Task: estimate the a hybrid's calculation of manganese's light (HSE06 ΔSCF on r2SCAN+U's structure, scaled to measurement) result for Ca3HfSi2O9 (space group P21/c).
Answer: energy of Mn²⁺'s emission 2.11 eV

Task: estimate the a hybrid's calculation of manganese's light (HSE06 ΔSCF on r2SCAN+U's structure, scaled to measurement) result for monoclinic Zn3Rb2O4 (space group #15).
Answer: energy of Mn²⁺'s emission 2.034 eV